Volume, by material and method

δ-Pu. Calculations give 23.81 Å³/atom with DFT-r2SCAN. Measurements give 24.89 Å³/atom (diffraction).

Li2TiF6 (P42/mnm). Calculations give 10.63 Å³/atom with DFT-PBEsol, 10.6 Å³/atom with the RPA on the volume (on PBEsol's orbitals), 10.54 Å³/atom with DFT-r2SCAN, 10.79 Å³/atom with DFT-HSE06, 10.71 Å³/atom with PET-OMat-S+D3(BJ) (machine-learned potential), 9.925 Å³/atom with DFT (LDA), 11.22 Å³/atom with SevenNet-l3i5 (machine-learned potential) and 11.2 Å³/atom with DFT-PBE. Experiment gives 10.64 Å³/atom (diffraction).

Sn(SCN)2 (P-1). Calculations give 19.45 Å³/atom with rev-vdW-DF2, 19.49 Å³/atom with r²SCAN+rVV10 and 19.63 Å³/atom with rVV10. Measurements give 19.85 Å³/atom (diffraction).

BaSe2 (C2/c). Calculations give 34.28 Å³/atom with optB88-vdW, 33.9 Å³/atom with DFT-PBE, 33.74 Å³/atom with DFT-r2SCAN, 29.71 Å³/atom with PET-OMAD-S+D3(BJ) (machine-learned potential), 33.65 Å³/atom with DFT-HSE06, 30.92 Å³/atom with DFT (LDA), 33.71 Å³/atom with r²SCANh and 31.75 Å³/atom with DFT-PBEsol. In the lab it is 33.10 Å³/atom (diffraction).